orthorhombic V₆Mo₅Al (space group Immm, no. 71) by r2SCAN meta-GGA → ΔE_hull 14 meV atom⁻¹, cohesive energy 5.15 eV per atom, N(E_F) 0.69 per eV per atom, bare Sommerfeld coefficient 19.7 mJ/(mol K²), density ρ 7.87 g cm⁻³
trigonal ordered W₀.₅Mo₀.₅Se₁.₅S₀.₅ (space group P3m1, no. 156) by r2SCAN+rVV10 → vibrational entropy at 50 K 6.3 J/(mol K), vibrational entropy at 100 K 23.1 J/(mol K), vibrational entropy at 200 K 57.0 J/(mol K), vibrational entropy at 298 K 82.5 J/(mol K), vibrational entropy at 600 K 132.0 J/(mol K), vibrational entropy at 1000 K 169.5 J/(mol K)
La4SeS3 (space group Pm-3m) by r2SCAN+rVV10 → ΔE_hull 17 meV atom⁻¹, cohesive energy 6.01 eV per atom, N(E_F) 0.58 per eV per atom, bare Sommerfeld coefficient 10.96 mJ/(mol K²), density ρ 5.84 g cm⁻³
tetragonal Nb₅Fe (space group P4/mmm, no. 123) by PBEsol+DMFT → electronic specific-heat coefficient γ 20.430 mJ/(mol K²)
tetragonal La₅ZnTe₄ (space group I4/m, no. 87) by r2SCAN+rVV10 → ΔE_hull 11 meV atom⁻¹, cohesive energy 4.81 eV per atom, N(E_F) 0.49 per eV per atom, bare Sommerfeld coefficient 11.6 mJ/(mol K²), density ρ 6.36 g cm⁻³, E_form (SOC) -1.522 eV per atom
orthorhombic TiAu₅ (space group Cmmm, no. 65), at 20 GPa by PBEsol+DMFT → electronic specific-heat coefficient γ 21.012 mJ/(mol K²)
cubic ordered GaSb₀.₁₂₅As₀.₈₇₅ (space group F4̄3m, no. 216) by r2SCAN meta-GGA → V(300 K) 23.66 Å³/atom, density at 300 K 5.28 g cm⁻³, static bulk modulus 69 GPa, volumetric elastic modulus at 0 K 68 GPa, volumetric elastic modulus at 300 K 67 GPa, C_p(300 K) 46.8 J/(mol K)
NbWSi2C4 (space group P3m1) by PBEsol+DMFT → electronic specific-heat coefficient γ 6.336 mJ/(mol K²)
rutile ruthenia, double counting: following, bands: pbesol, kelvin: 600 by PBEsol+DMFT at 600 K, paramagnetic → band gap of the paramagnetic state from DMFT 0.0 eV, ratio of the DMFT effective mass to the band mass 1.73, Sommerfeld parameter γ per f.u. in dynamical mean-field theory (DMFT) 14.7 mJ/(mol K²), maximum single-axis long-lived local moment of the paramagnetic phase from DMFT 0.70 μ_B, largest unscreened (instantaneous) local moment along one axis within DMFT 1.68 μ_B; vs measured: RuO2 (P42/mnm): band gap 0 eV (a metal, no gap), Sommerfeld coefficient 5.13 mJ/(mol K²) (from 1.1 to 10 K, from the heat capacity, on a single crystal)
tetragonal Ba₄PtAg (space group P4/mmm, no. 123) by r2SCAN meta-GGA → ΔE_hull 71 meV atom⁻¹, cohesive energy 3.19 eV per atom, N(E_F) 0.68 per eV per atom, bare Sommerfeld coefficient 9.54 mJ/(mol K²), density ρ 5.82 g cm⁻³, E_form (SOC) -0.384 eV per atom
rhombohedral Rb₂Cu₃AcF₁₂ (space group R3̄m, no. 166) by r2SCAN meta-GGA → ΔE_hull 25 meV atom⁻¹, cohesive energy 4.22 eV per atom, N(E_F) 0.04 per eV per atom, bare Sommerfeld coefficient 1.8 mJ/(mol K²), density ρ 5.00 g cm⁻³, E_form (SOC) -2.709 eV per atom
monoclinic Hf₃Zr₂Rh₂ (space group C2/m, no. 12) by r2SCAN meta-GGA → ΔE_hull 43 meV atom⁻¹, cohesive energy 6.42 eV per atom, N(E_F) 0.96 per eV per atom, bare Sommerfeld coefficient 15.82 mJ/(mol K²), density ρ 10.76 g cm⁻³, E_form (SOC) -0.515 eV per atom
trigonal InGaIrO₆ (space group P3̄1c, no. 163) by r2SCAN meta-GGA → vibrational entropy at 50 K 9.9 J/(mol K), vibrational entropy at 100 K 38.7 J/(mol K), vibrational entropy at 200 K 104.4 J/(mol K), vibrational entropy at 298 K 163.8 J/(mol K), vibrational entropy at 600 K 297.0 J/(mol K), vibrational entropy at 1000 K 405.9 J/(mol K)
tetragonal Sc₄TiPt₅ (space group P4/mmm, no. 123) by r2SCAN meta-GGA → ΔE_hull 58 meV atom⁻¹, cohesive energy 6.12 eV per atom, N(E_F) 0.75 per eV per atom, bare Sommerfeld coefficient 17.8 mJ/(mol K²), density ρ 11.51 g cm⁻³, E_form (SOC) -1.185 eV per atom
monoclinic NiGa₂TeO₆ (space group C2/c, no. 15) by r2SCAN+U → vibrational entropy at 50 K 12 J/(mol K), vibrational entropy at 100 K 47 J/(mol K), vibrational entropy at 200 K 127 J/(mol K), vibrational entropy at 298 K 195 J/(mol K), vibrational entropy at 600 K 345 J/(mol K), vibrational entropy at 1000 K 466 J/(mol K)
SrAg2SnS4 (space group I222) by r2SCAN meta-GGA → vibrational entropy at 50 K 58.4 J/(mol K), vibrational entropy at 100 K 133.6 J/(mol K), vibrational entropy at 200 K 241.6 J/(mol K), vibrational entropy at 298 K 313.6 J/(mol K), vibrational entropy at 600 K 448.8 J/(mol K), vibrational entropy at 1000 K 549.6 J/(mol K)